Q: What does r2SCAN give for Sr2AgSn3 (space group Cm)?
A: The energy above hull is 64 meV/atom, the cohesive energy is 3.23 eV/atom, the states at Fermi level is 0.47 per eV per atom, the unenhanced Sommerfeld coefficient is 6.66 mJ/(mol K²), the density is 6.10 g/cm³ and the formation energy with spin-orbit coupling is -0.528 eV/atom.

Task: estimate the r2SCAN result for BaRhIn3Sn (space group Pmma).
Answer: energy above hull 56 meV/atom, cohesive energy 3.51 eV/atom, states at Fermi level 0.31 per eV per atom, unenhanced Sommerfeld coefficient 4.38 mJ/(mol K²), density 7.47 g/cm³ and formation energy with spin-orbit coupling -0.521 eV/atom

Task: estimate the PBEsol+DMFT result for ScRhGa (space group Pnma) (with the lattice vectors of ScRhSi).
Answer: electronic heat capacity coefficient γ 4.797 mJ/(mol K²)

Task: estimate the r2SCAN result for YGaGe (space group Cc).
Answer: energy above hull 19 meV/atom, cohesive energy 4.33 eV/atom, states at Fermi level 0.11 per eV per atom, unenhanced Sommerfeld coefficient 0.75 mJ/(mol K²) and density 6.17 g/cm³

Q: What does r2SCAN give for Y5Mg4Hf (space group P4/mmm)?
A: The energy above hull is 62 meV/atom, the cohesive energy is 3.41 eV/atom, the states at Fermi level is 0.83 per eV per atom, the unenhanced Sommerfeld coefficient is 19.6 mJ/(mol K²), the density is 4.34 g/cm³ and the formation energy with spin-orbit coupling is -0.029 eV/atom.

Q: What does r2SCAN give for Mg6PdO8 (space group Fm-3m)?
A: The vibrational entropy (50 K) is 3 J/(mol K), the vibrational entropy (100 K) is 27 J/(mol K), the vibrational entropy (200 K) is 117 J/(mol K), the vibrational entropy (298 K) is 212 J/(mol K), the vibrational entropy (600 K) is 432 J/(mol K) and the vibrational entropy (1000 K) is 614 J/(mol K).

Task: estimate the r2SCAN result for AgIn2 (space group Fm-3m).
Answer: energy above hull 0.0 meV/atom, cohesive energy 2.62 eV/atom, states at Fermi level 0.34 per eV per atom, unenhanced Sommerfeld coefficient 2.43 mJ/(mol K²) and density 7.74 g/cm³

Q: What does r2SCAN give for Ca4Ag2Ge (space group R-3m)?
A: The energy above hull is 113 meV/atom, the cohesive energy is 2.94 eV/atom, the states at Fermi level is 0.29 per eV per atom, the unenhanced Sommerfeld coefficient is 4.76 mJ/(mol K²) and the density is 3.86 g/cm³.

Q: What does PBEsol+DMFT give for the Ta2Co6B(111) surface (space group Fm-3m) (12.7 Å slab)?
A: The electronic heat capacity coefficient γ is 44.847 mJ/(mol K²).

Task: estimate the r2SCAN result for Mo3PdPtN (space group P2_13).
Answer: energy above hull 0.0 meV/atom, cohesive energy 5.58 eV/atom, states at Fermi level 0.23 per eV per atom, unenhanced Sommerfeld coefficient 3.30 mJ/(mol K²), density 12.54 g/cm³ and formation energy with spin-orbit coupling -0.330 eV/atom

In experiments on Ti2Co (Fd-3m), the Sommerfeld coefficient is 5.85 mJ/(mol K²) (by heat capacity, on a single crystal).
Q: What does PBEsol+DMFT give for Ti2Co (space group I4/mcm)?
A: The electronic heat capacity coefficient γ is 10.983 mJ/(mol K²).

Task: estimate the r2SCAN result for Y2Pd4GaGe3 (space group P-4m2).
Answer: energy above hull 28 meV/atom, cohesive energy 4.75 eV/atom, states at Fermi level 0.49 per eV per atom, unenhanced Sommerfeld coefficient 11.5 mJ/(mol K²) and density 8.13 g/cm³